Simulation summary

When Ho$_{2}$NiSn$_{6}$ (No. 65) is calculated with DFT (r2SCAN), the EFG tensor eigenvalue V$_{zz}$ for Ni is -2.39 ×10²¹ V/m², the asymmetry parameter of the electric field gradient at Ni is 0.04, the absolute value of the nuclear quadrupole coupling constant of nickel is 9.35 MHz and the max. NQR freq. (Ni) is 4.68 MHz.

When A15 Nb$_{3}$Au (+0.5% (110) biaxial strain) is calculated with DFT (r2SCAN), the volume per atom is 17.8 Å³ per atom. As measured, unstrained Nb3Au (Pm-3n) has a volume of 17.56 Å³/atom (diffraction).

When NaBa$_{4}$Am$_{3}$O$_{12}$ (No. 229) is calculated with r²SCAN shifted to the HSE06 gap, the refractive index in the long-wavelength limit is 2.07, the optical permittivity ε$_{opt}$ is 4.28, the refractive index at 589 nm is 2.13, the Abbe number (ν$_{d}$) is 23, the lowest photon energy with direct absorption coefficient α$_{dir}$ ≥ 1 μm⁻¹ is 3.28 eV and the calculated blueshift of the absorption onset from the bandgap is 0.06 eV.

When the (110) surface of Zn$_{3}$BeSe$_{4}$ (No. 121) (terminated by Se over 2 Zn, from the bulk band edges) is calculated with hybrid DFT (HSE06), the surface ionization energy is 6.28 eV.